[MACE-MPA-0 (machine-learned potential)] MnFe₂Ni₅ (space group Cmmm, orthorhombic): compression modulus = 181 GPa
[r²SCAN] TiFeCoSn (space group F-43m): compression modulus = 152 GPa
[GGA-PBEsol] TlHgF3 (space group Pm-3m): compression modulus = 63 GPa
[r²SCAN] TlNbB₂O₆ (space group Pna2₁, orthorhombic): compression modulus = 38 GPa
[r²SCAN] Nb₅Sn (space group Cmmm, orthorhombic): compression modulus = 169 GPa
[r²SCAN] VSi (space group P2₁3, cubic): compression modulus = 189 GPa
[r²SCAN] K3BS3O12 (space group Ibca): compression modulus = 29 GPa
[r2SCAN+rVV10] Ag₂In₂SiSe₆ (space group Cc, monoclinic): compression modulus = 36 GPa
[r²SCAN] Al4TiO8 (space group C2/m): compression modulus = 186 GPa
[r²SCAN] CaGd₂O₄ (space group Fd3̄m, cubic): compression modulus = 114 GPa
[r2SCAN+rVV10] Ge2Te3 (space group P-31m): compression modulus = 17 GPa
[r²SCAN] ZrTa₂Ga₄ (space group I4/mmm, tetragonal): compression modulus = 152 GPa
[r2SCAN+rVV10] KBiMgBr₆ (space group P312, trigonal): compression modulus = 18 GPa
[HSE] In4As3P (space group Pm-3m): compression modulus = 76 GPa
[r²SCAN] CaPdTe (space group P6₃mc, hexagonal): compression modulus = 58 GPa
[BEEF-vdW] NaCrSi₂O₆ (space group C2/c, monoclinic): compression modulus = 116 GPa; vs lab value: bulk modulus = 134 GPa (with a fitted pressure derivative of 2.0, by high-pressure x-ray diffraction, on a single crystal)
[r²SCAN] Ni₃B (trinickel boride) (space group Pnma, orthorhombic): compression modulus = 251 GPa
[rVV10] pyrite FeS2 (space group Pa-3): compression modulus = 143 GPa; vs lab value: bulk modulus = 147.4 GPa (pyrite, isotropic polycrystalline average)
[r2SCAN+rVV10] C₂H₆TeI₂ (dimethyltellurium diiodide) (space group C2/c, monoclinic): compression modulus = 9 GPa
[GGA-PBEsol] Ba₂PdSe (space group R3̄m, rhombohedral): compression modulus = 36 GPa
[r²SCAN] BiHfSbO₆ (space group P3̄1c, trigonal): compression modulus = 144 GPa
[r2SCAN+rVV10] C₈H₁₅Cl₃HgN₂ (space group Cc, monoclinic): compression modulus = 11 GPa
[r²SCAN] wurtzite-derived zinc antimony nitride: compression modulus = 148 GPa
[r²SCAN] YPd₆Zn (space group P4/mmm, tetragonal): compression modulus = 149 GPa
[GGA-PBEsol] Y₂Co₂RhGe (space group C2/m, monoclinic): compression modulus = 143 GPa
[GGA-PBEsol] TiNbRh₆Pb₄ (space group Cmmm, orthorhombic): compression modulus = 155 GPa
[r²SCAN] Rb5SiO4(OH) (space group C2/m): compression modulus = 33 GPa
[r²SCAN] Hf6Pd7Ga16 (space group Fm-3m): compression modulus = 136 GPa
[PET-OMAD-S (machine-learned potential)] W₂ZrTiN₄ (space group P3m1, trigonal): compression modulus = 290 GPa
[r²SCAN] TiTa₄C₅ (space group R3̄m, rhombohedral): compression modulus = 322 GPa
[r²SCAN] LiTa₃N₄ (space group Pnnm, orthorhombic): compression modulus = 290 GPa
[revTPSS] Be3Mn4Si3O12S (space group P-43n): compression modulus = 114 GPa; vs lab value: bulk modulus = 111 GPa (helvite, single crystal, single-crystal compression)